DFT results

Crystal; Symmetry; Case; Method; Remark; Result; lab value
Ge_(1−x)Si_x (x = 10%) doped with 10^16.9 cm⁻³ Cd and grown at 650 °C; -; -; r²SCAN; -; μ − μ_sat 0.263 eV; -
strontium uranate (SrUO4); Pbcm; -; r²SCAN; -; "D_calc 7.22 g cm⁻³; decomposition energy ΔEd (compound minus competing phases) 19 meV per atom; cohesive energy per atom 6.54 eV per atom"; -
Ag2MgI4; I-42m; -; r²SCAN+rVV10; -; calculated direct band gap 2.76 eV; -
HfBe2; P63/mmc; -; PBEsol with the coupling to phonons; -; Sommerfeld constant γ 1.89 mJ/(mol K²); -
Lu6MoSb2; P-62m; -; r²SCAN+rVV10; -; "D_calc 10.07 g cm⁻³; decomposition energy ΔEd (compound minus competing phases) -38 meV per atom; cohesive energy per atom 4.95 eV per atom; density of states at the Fermi level 0.26 per eV per atom"; -
vanadium pentoxide (V2O5); Cmm2; -; r²SCAN; -; volume 12.5 Å³/atom; V2O5 (Pmmn): volume = 12.91 Å³/atom (diffraction)
ordered Ge0.5Si0.5C; P-4m2; -; PBEsol; -; incompressibility 204 GPa; -
Mo3Ir; P-6m2; -; PBEsol; -; "ρ0λ within the basal plane 6.199 10⁻¹⁶ Ω m²; (ρλ)_c 8.685 10⁻¹⁶ Ω m²"; -
LiZr2Te2S; R-3m; -; HSE06; -; volume 22.0 Å³/atom; -
orthorhombic Nd2TiO5; -; -; HSE06; 4f levels left out; calculated direct band gap 5.27 eV; -
sodium hydrogen selenide (NaHSe); P3112; -; r²SCAN; -; volume 21.9 Å³/atom; -
W3Ni; Pm-3m; -; MACE-MPA-0 (machine-learned potential); without LO-TO splitting; maximum zone-center phonon frequency (no LO-TO splitting) 155 1/cm; -
PbO; Pmn21; -; SevenNet-0+D3(BJ) (machine-learned potential); -; formation energy -1.16 eV per atom; PbO (litharge, P4/nmm): formation enthalpy = -219 kJ/mol (298 K)
MoW2N3; R32; v_{W} (q = 0), 24-atom cell, from the pure elements; r²SCAN; -; energy of formation -2.39 eV; -
cadmium telluride (CdTe); -; +1.2% biaxial strain in the (001) plane; Stillinger-Weber (force field); -; volume 34.4 Å³/atom; unstrained CdTe (F-43m): volume = 34.01 Å³/atom (diffraction)
CsRuSe2; Fddd; -; r²SCAN; -; net magnetic moment μ 0.00 Bohr magnetons per atom; -
TaSn2S5Se; Cm; atomically thin sheet, 1 layer; PBE+D3(BJ); -; cleavage energy 0.34 J m-2; -
HgZn(SeCN)4; I-4; -; HSE06; -; calculated direct band gap 3.65 eV; -
Li3MoF6; R32; -; r²SCAN+U; -; "D_calc 3.56 g cm⁻³; decomposition energy ΔEd (compound minus competing phases) 109 meV per atom"; -
CsCl-type AuY; -; -; PET-OMAD-S (machine-learned potential); -; volume 22.3 Å³/atom; volume = 22.54 Å³/atom (diffraction)
Ra3Al2Sn2; Immm; -; r²SCAN; -; phonon-limited resistivity along the most conductive direction at 300 K 51.90 micro-ohm cm; -
beta-yttrium disilicate; C2/m; -; r²SCAN; -; "shear modulus 62.4 GPa; tensile modulus 164 GPa"; shear modulus = 65 GPa, Young's modulus = 170 GPa
PbTe; Fm-3m; on the lattice of BaTe; LDA; -; "Poisson's ratio (Hill) 0.074; longitudinal sound speed in the polycrystalline material 2.307 km s⁻¹; polycrystalline transverse sound velocity 1.564 km s⁻¹; ΘD (elastic) 147.8 K"; "unstrained PbTe (NaCl type, Fm-3m): longitudinal speed of sound = 2900 m/s; unstrained PbTe (cubic, Fm-3m): Poisson's ratio = 0.27 (polycrystal, 293 K), Debye temperature = 125 K (single crystal); unstrained PbTe (rock-salt, Fm-3m): transverse speed of sound = 1610 m/s, or 1.61 km/s (ultrasonic)"
BaAu2(SO4)4; I422; -; r²SCAN+rVV10; -; volume 15.7 Å³/atom; -